DFT results

Calculations on P2ReTa (#187) with r²SCAN yield an average volume per atom of 14.8 Å³ per atom.
With r2SCAN+rVV10, we obtain for Ag3PS4 (C2) an average volume per atom of 20.8 Å³ per atom. In the lab, Ag3PS4 (Pmn21) shows a volume of 21.32 Å³/atom (diffraction).
Calculations on IMo3Te3 (#148) with r²SCAN yield an average volume per atom of 27.2 Å³ per atom.
With PBE, we obtain for Rh3Pt (P-6m2) an average volume per atom of 14.5 Å³ per atom.
Calculations on Hg4TeS3 (P-43m) with Stillinger-Weber (force field) yield an average volume per atom of 27.1 Å³ per atom.
Calculations on cubic AlAs (biaxial ε_∥ = -2.4%, (110) plane) with PET-OMat-S (machine-learned potential) yield an average volume per atom of 22.8 Å³ per atom. When unstrained AlAs (F-43m) is measured, the volume is 22.67 Å³/atom (diffraction).
With PBE+D3, we obtain for CaCuO2 (P4/mmm) an average volume per atom of 11.7 Å³ per atom.
With r2SCAN+D4, we obtain for Bi2O3 (Pnma) an average volume per atom of 16.7 Å³ per atom. Experiment gives Bi2O3 (P-421c) a volume of 16.88 Å³/atom (diffraction).
With r²SCAN, we obtain for LuPtRuSc (#216) an average volume per atom of 17.8 Å³ per atom.
With PBE+U, we obtain for K4CoNi3F12 (Im-3m) an average volume per atom of 13.6 Å³ per atom.
Calculations on C3Ti2Zr (#164) with r²SCAN yield an average volume per atom of 11.2 Å³ per atom.
With r2SCAN+rVV10, we obtain for BHO4Te (#1) an average volume per atom of 10.6 Å³ per atom.
Calculations on LiF (P42/mnm) with r2SCAN+rVV10 yield an average volume per atom of 10.2 Å³ per atom. In the lab, LiF (Fm-3m) shows a volume of 8.17 Å³/atom (diffraction).
With PBEsol, we obtain for WC-type MoP an average volume per atom of 14.1 Å³ per atom. Experimentally, it has a volume of 14.35 Å³/atom (diffraction).
With r2SCAN+rVV10, we obtain for AuH2P (#93) an average volume per atom of 15.4 Å³ per atom.
Calculations on fcc Ir with r²SCAN yield an average volume per atom of 14.2 Å³ per atom. Experiment gives it a volume of 14.15 Å³/atom (diffraction).
Calculations on Al2Re2Rh (#139) (NM calculation) with r²SCAN yield an average volume per atom of 13.8 Å³ per atom.
Calculations on Ga2Li (#225) with PBE yield an average volume per atom of 17.9 Å³ per atom.
Calculations on Au5Cs4Rb (#83) with PBE yield an average volume per atom of 40.7 Å³ per atom.
Calculations on H2Li3 (#166) with vdW-DF-cx yield an average volume per atom of 10.5 Å³ per atom.
Calculations on Li2TiWO6 (R3) with r²SCAN yield an average volume per atom of 10.5 Å³ per atom.
Calculations on O2SbTl (#99) with HSE06 yield an average volume per atom of 20.1 Å³ per atom.
With r²SCAN, we obtain for Ca2TiO4 (Pnma) an average volume per atom of 14.8 Å³ per atom.
With PBEsol, we obtain for ScAl2B6 (P6/mmm) an average volume per atom of 8.8 Å³ per atom.
With PBE, we obtain for Ca3SbN (Pm-3m) an average volume per atom of 23.1 Å³ per atom. In experiments on it, the volume is 22.87 Å³/atom (diffraction).
Calculations on delta-H2Ti with PBEsol yield an average volume per atom of 7.0 Å³ per atom. In experiments on it, the volume is 7.25 Å³/atom (diffraction).
Calculations on Ge4Ir4La3 (#217) with r²SCAN yield an average volume per atom of 20.7 Å³ per atom.
With r²SCAN, we obtain for S4SbTl3 (#2) an average volume per atom of 29.0 Å³ per atom. In the lab, S4SbTl3 (P1) shows a volume of 27.74 Å³/atom (diffraction).
With r2SCAN+D3(BJ)-ATM, we obtain for Ge2Sr (#191) an average volume per atom of 25.2 Å³ per atom. When Ge2Sr (P-3m1) is measured, the volume is 25.11 Å³/atom (diffraction).
Calculations on Cs2KCl (I-42d) with PBE yield an average volume per atom of 85.4 Å³ per atom.
Calculations on Al2HfZn (#139) with r²SCAN yield an average volume per atom of 16.7 Å³ per atom.
With PET-MAD-S 1.6+D3(BJ) (machine-learned potential), we obtain for 3R-MoSe2 an average volume per atom of 20.6 Å³ per atom.